Task: estimate the PET-MAD-S 1.6 (machine-learned potential) result for MoRuAl (I4mm, tetragonal).
Answer: B_0 184 GPa

Q: What does r²SCAN give for YbFe2Ge2 (I4/mmm, tetragonal)?
A: The B_0 is 93 GPa.
In the lab, it shows a bulk modulus of 161 GPa (powder, 295 K, synchrotron XRD in a diamond anvil cell to 53 GPa).

Task: estimate the r²SCAN result for ZrAuAl (F-43m, cubic).
Answer: B_0 128 GPa

Q: What does GGA-PBEsol give for Na2SrSiO4 (I-42m)?
A: The B_0 is 76 GPa.

Task: estimate the r²SCAN result for TiRhZn (Cmcm, orthorhombic).
Answer: B_0 168 GPa

Q: What does r²SCAN give for ZrPdAgIn (F-43m, cubic)?
A: The B_0 is 134 GPa.

Q: What does r²SCAN give for Nb3Zn3C (Fd-3m, cubic)?
A: The B_0 is 175 GPa.

Q: What does r²SCAN give for La2Au3ZnGa4 (P-4m2, tetragonal)?
A: The B_0 is 97 GPa.

Q: What does r²SCAN give for Hf3Cu4 (I4/mmm, tetragonal)?
A: The B_0 is 140 GPa.

Task: estimate the r²SCAN result for CoNi5 (P-6m2, hexagonal).
Answer: B_0 218 GPa

Task: estimate the r²SCAN result for pyrite-type ruthenium diselenide.
Answer: B_0 149 GPa

Task: estimate the r²SCAN result for Mg3Pd2Ga (Fd-3m).
Answer: B_0 91 GPa